At the r2SCANh level, Bi2MgO6 (P4_2/mnm) shows a calculated least direct gap of 0.97 eV, a density of 7.93 g/cm³ and an energy above competing phases of 20 meV/atom. When it is measured, the band gap is 1.66 eV (trirutile, powder, UV-Vis diffuse reflectance).